DFT results

Measurements on CePO4 (P21/c) find a formation enthalpy of -1964 kJ/mol (powder, 298 K, oxide melt solution calorimetry). At the HSE06+D3 level, monoclinic CePO4 shows a ΔHf of -3.25 eV per atom.
At the r2SCAN meta-GGA level, Li4As2O7 (P-1) (at 600 K) shows a lattice thermal conductivity along the a axis within a single 100 nm grain of 2.6 W/mK, a single-grain lattice thermal conductivity κl (b axis, 100 nm grain) of 2.6 W/mK and a lattice contribution to the thermal conductivity along c within one grain of size 100 nm of 2.5 W/mK.
At the r²SCAN with hybrid band edges level, a Si0.7B0.3O1.85 gate dielectric on GaN (remark: a learned potential made the glass) shows a VBO (hole barrier) of 2.833 eV.
At the r²SCAN+rVV10 level, PbGd2Br2 (P-3m1) shows a ΔHf of -1.44 eV per atom.